Computed values

We ran PET-OMAD-S+D3(BJ) (machine-learned potential) on BiSbTe3 (P2/m) and found that its volume is 30.6 Å³ per atom.
When BaSrPb (Pnma) is calculated with r²SCAN+rVV10, the mean electron mass is 0.19 electron masses.
When CaGaTeBr3 (#156) is calculated with r²SCAN+D3, the net moment is 0.00 μB per atom.
When Na2LiRhSn4 (#123) is calculated with r²SCAN+rVV10, the density is 6.17 g/cm³, the energy above competing phases is 44 meV/atom, the cohesive energy is 3.27 eV/atom and the states at Fermi level is 0.35 per eV per atom.
When a freestanding sheet of α-tin(II) oxide (2 ML) is calculated with vdW-DF-cx, the cleavage energy is 0.56 J/m².
We ran DFT-LDA on SrSi (Cmcm) (on the lattice of CaSi) and found that its density of states within about 0.2 eV of the Fermi level is 0.356 states/eV per atom.
We ran hybrid DFT (HSE06) on NaF (P63/mmc) and found that its net moment is 0.00 μB per atom.
We ran r²SCAN+rVV10 on As4OS3·H2O (#1) and found that its net moment is 0.00 μB per atom.
When Sc2RuCd (P4/mmm) is calculated with DFT (r2SCAN), the energy of formation is -0.54 eV per atom.
When scandium(III) chromate (#60) is calculated with DFT (r2SCAN), the energy of formation is -2.39 eV per atom.
We ran Boltzmann equation in r²SCAN on zinc carbodiimide (#160) (temperature: 300) and found that its mean lattice thermal conductivity at 300 K by the Boltzmann equation in r2SCAN is 10.35 W/(m K).
We ran MACE-MPA-0 (machine-learned potential) on LaYNb2O8 (#3) and found that its bulk modulus is 136 GPa.
When Pt3Pb (Pm-3m) is measured, the volume is 16.71 Å³/atom (diffraction). We ran DFT (r2SCAN) on L12 Pt3Pb (#221) and found that its volume is 17.1 Å³ per atom.
When NaRe3O9 (#164) is calculated with DFT (r2SCAN), the energy of formation is -1.82 eV per atom.
We ran PET-MAD-S 1.6+D3(BJ) (machine-learned potential) on zinc telluride (#216) (-1.2% (001) biaxial strain) and found that its energy relative to the unstrained cell is 1.646 meV/atom and its mean in-plane stress, positive in tension is -0.796 GPa.
We ran DFT (PBEsol) on HfTiSi4 (#22) and found that its volume is 14.8 Å³ per atom.
When molybdenum (#229) (strained +2.25% in shear between [110] and [001]) is calculated with spline MEAM (force field), the energy relative to the unstrained cell is 2.418 meV/atom and the shear stress is 2.178 GPa.
In experiments on unstrained CdS (phase not stated), the electron mass is 0.21 m_e (averaged effective mass). We ran DFT (PBEsol) on cubic cadmium monosulfide (#216) (-2.25% (111) biaxial strain) and found that its mean electron mass is 0.11 electron masses.
When NaHS (P213) is calculated with DFT (r2SCAN), the calculated band gap is 4.06 eV.
We ran PET-OMAD, anharmonic (SCPH), static frequency at 300 K, on a structure that the potential relaxed and DFT didn't on BaPdS2 (Cmcm) (temperature: 300) and found that its static frequency of the lowest optical mode at Γ at 300 K by SCPH in a learned potential is 52 cm⁻¹.
We ran DFT (r2SCAN) on AlTi2O5 (#63) and found that its net moment is 0.12 μB per atom.
When Cs2Mn4F13 (P1) is calculated with DFT (PBE), the largest atomic moment is 3.70 μB, the magnetisation is 0.60 T and the lead of parallel spins over the best other order is 2 meV per magnetic atom.
When CaAg2CdCl6 (#148) is calculated with hybrid DFT (HSE06), the calculated band gap is 4.14 eV.
We ran DFT (PBE) on strontium selenogallate (#125) and found that its net moment is 0.00 μB per atom.